DFT results

Within PBEsol+DMFT, W2NbAl5 [#139] is found to have a Sommerfeld constant of 10.952 mJ/(mol K²).
Within PBEsol+DMFT, Mo2Co5Rh [#38] is found to have a Sommerfeld constant of 33.800 mJ/(mol K²).
Within r2SCAN, ZrSi2O6 [#162] is found to have a lowest zone-center optical phonon frequency (negative if imaginary) of 208.9 cm⁻¹, a mean coefficient of linear thermal expansion at T = 300 K of 3.638 10⁻⁶/K, a linear thermal expansion coefficient perpendicular to the c axis at 300 K of 3.583 10⁻⁶/K, a c-axis coefficient of thermal expansion (CTE) at 300 K of 3.748 10⁻⁶/K, a Grüneisen constant γ at 300 K of 1.054 and a Cp at 300 K of 141.57 J/(mol K).
Within PBEsol+DMFT, Rh3AgGa2 [P2/m] is found to have a Sommerfeld constant of 9.816 mJ/(mol K²).
Within r2SCAN, CuAuS4 [#13] is found to have a S_vib at 50 K of 19.8 J/(mol K), a S_vib at 100 K of 59.4 J/(mol K), a S_vib at 200 K of 128.4 J/(mol K), a S_vib at 298 K of 179.4 J/(mol K), a S_vib at 600 K of 277.8 J/(mol K) and a S_vib at 1000 K of 352.8 J/(mol K).
As measured, Bi2Ge3O9 (P63/m) has a volume of 14.86 Å³/atom (diffraction). Within r2SCAN, Bi2Ge3O9 [#176] is found to have an equilibrium volume at 300 K of 15.13 Å^3/atom, a mass density at 300 K of 6.11 g cm⁻³, a static bulk modulus B0 of 50 GPa, a K(T = 0 K) of 48 GPa, a K(T = 300 K) of 47 GPa and a Cp at 300 K of 263 J/(mol K).
Within r²SCAN+rVV10, Ba2BiSbTe5 [#36] is found to have an E_hull of 54 meV/atom, a cohesive energy (E_coh) of 3.48 eV atom⁻¹, a total DOS at the Fermi energy of 0.08 per eV per atom, a bare electronic specific heat coefficient γ of 1.62 mJ/(mol K²), a mass density of 6.13 g cm⁻³ and a formation energy per atom including spin-orbit coupling of -0.976 eV atom⁻¹.
Within r²SCAN+rVV10, melt-quenched amorphous Si31.3Ca10.4O28.5N29.7 (remark: a learned potential made the glass) is found to have a vibrational entropy at 300 K of 1.65 k_B per atom and a ZPE of 98.4 meV/atom.
Within r2SCAN, Zr2Ru5ZnSi2 [#127] is found to have an E_hull of 25 meV/atom, a cohesive energy (E_coh) of 6.01 eV atom⁻¹, a total DOS at the Fermi energy of 0.48 per eV per atom, a bare electronic specific heat coefficient γ of 11.4 mJ/(mol K²) and a mass density of 8.97 g cm⁻³.
Y2Al3Si2 [C2/m] was studied in r2SCAN, where its heat capacity Cv at 50 K equals 25.2 J/(mol K), its heat capacity Cv at 100 K equals 83.3 J/(mol K), its heat capacity Cv at 200 K equals 139.3 J/(mol K), its heat capacity Cv at 298 K equals 156.8 J/(mol K), its heat capacity Cv at 600 K equals 170.1 J/(mol K) and its heat capacity Cv at 1000 K equals 172.9 J/(mol K).
BaGa4O7 [#176] was studied in r2SCAN, where its heat capacity Cv at 50 K equals 35 J/(mol K), its heat capacity Cv at 100 K equals 95 J/(mol K), its heat capacity Cv at 200 K equals 181 J/(mol K), its heat capacity Cv at 298 K equals 228 J/(mol K), its heat capacity Cv at 600 K equals 277 J/(mol K) and its heat capacity Cv at 1000 K equals 290 J/(mol K).
Experimentally, Ta5Si3 (I4/mcm) has a standard entropy of 280.9 J/(mol K) (298 K). tetragonal Ta5Si3 was studied in r2SCAN, where its S_vib at 50 K equals 18.4 J/(mol K), its S_vib at 100 K equals 71.2 J/(mol K), its S_vib at 200 K equals 164.8 J/(mol K), its S_vib at 298 K equals 232.8 J/(mol K), its S_vib at 600 K equals 364.0 J/(mol K) and its S_vib at 1000 K equals 464.0 J/(mol K).
IrSi64 [#166] was studied in r2SCAN, where its E_hull equals 58 meV/atom, its cohesive energy (E_coh) equals 4.67 eV atom⁻¹, its total DOS at the Fermi energy equals 0.14 per eV per atom, its bare electronic specific heat coefficient γ equals 21.4 mJ/(mol K²), its mass density equals 2.54 g cm⁻³ and its formation energy per atom including spin-orbit coupling equals 0.032 eV atom⁻¹.
Within r2SCAN, Ni4Sb [#74] is found to have an E_hull of 102 meV/atom, a cohesive energy (E_coh) of 4.23 eV atom⁻¹, a total DOS at the Fermi energy of 0.94 per eV per atom, a bare electronic specific heat coefficient γ of 11.05 mJ/(mol K²), a mass density of 9.63 g cm⁻³ and a formation energy per atom including spin-orbit coupling of 0.003 eV atom⁻¹.
V3W5 [#229] was studied in PBEsol+DMFT, where its Sommerfeld constant equals 10.440 mJ/(mol K²).
Measurements on HgSe (F-43m) find a standard entropy of 94.4 J/(mol K) (α, 298.15 K, second-law evaluation, gas flow vapour pressure). Within r²SCAN+rVV10, zinc-blende HgSe [#216] is found to have a S_vib at 50 K of 31.0 J/(mol K), a S_vib at 100 K of 54.4 J/(mol K), a S_vib at 200 K of 85.0 J/(mol K), a S_vib at 298 K of 104.2 J/(mol K), a S_vib at 600 K of 138.4 J/(mol K) and a S_vib at 1000 K of 163.8 J/(mol K).
Within r2SCAN, MgIrSn2 [#63] is found to have an E_hull of 0.0 meV/atom, a cohesive energy (E_coh) of 4.19 eV atom⁻¹, a total DOS at the Fermi energy of 0.27 per eV per atom, a bare electronic specific heat coefficient γ of 2.56 mJ/(mol K²), a mass density of 9.24 g cm⁻³ and a formation energy per atom including spin-orbit coupling of -0.336 eV atom⁻¹.
Cu2NiSnS4 [#1] was studied in r2SCAN, where its E_hull equals 18 meV/atom, its cohesive energy (E_coh) equals 3.88 eV atom⁻¹, its total DOS at the Fermi energy equals 0.10 per eV per atom, its bare electronic specific heat coefficient γ equals 1.92 mJ/(mol K²), its mass density equals 4.68 g cm⁻³ and its formation energy per atom including spin-orbit coupling equals -0.434 eV atom⁻¹.
CaZrN2 [#166] was studied in r2SCAN, where its heat capacity Cv at 50 K equals 7.6 J/(mol K), its heat capacity Cv at 100 K equals 29.2 J/(mol K), its heat capacity Cv at 200 K equals 62.8 J/(mol K), its heat capacity Cv at 298 K equals 79.2 J/(mol K), its heat capacity Cv at 600 K equals 93.6 J/(mol K) and its heat capacity Cv at 1000 K equals 97.6 J/(mol K).
double perovskite Ba2CoWO6 was studied in r²SCAN+U, where its S_vib at 50 K equals 18 J/(mol K), its S_vib at 100 K equals 67 J/(mol K), its S_vib at 200 K equals 160 J/(mol K), its S_vib at 298 K equals 235 J/(mol K), its S_vib at 600 K equals 390 J/(mol K) and its S_vib at 1000 K equals 513 J/(mol K).
Within r²SCAN+rVV10, La4C2Br5 [#71] is found to have an E_hull of 0.0 meV/atom, a cohesive energy (E_coh) of 5.31 eV atom⁻¹, a total DOS at the Fermi energy of 0.18 per eV per atom, a bare electronic specific heat coefficient γ of 4.6 mJ/(mol K²) and a mass density of 5.43 g cm⁻³.
Nb3B4 [Immm] (+1.2% uniaxial strain along [100]) was studied in PBEsol+DMFT, where its Sommerfeld constant equals 5.166 mJ/(mol K²).
V2MoSe6 [#187] (-1% uniaxial strain along [11-20]) was studied in PBEsol+DMFT, where its Sommerfeld constant equals 29.484 mJ/(mol K²).
Within r²SCAN+rVV10, K2TlCuCl5 [P4/mmm] is found to have an E_hull of 24 meV/atom, a cohesive energy (E_coh) of 3.20 eV atom⁻¹, a total DOS at the Fermi energy of 0.23 per eV per atom, a bare electronic specific heat coefficient γ of 4.95 mJ/(mol K²), a mass density of 3.65 g cm⁻³ and a formation energy per atom including spin-orbit coupling of -1.527 eV atom⁻¹.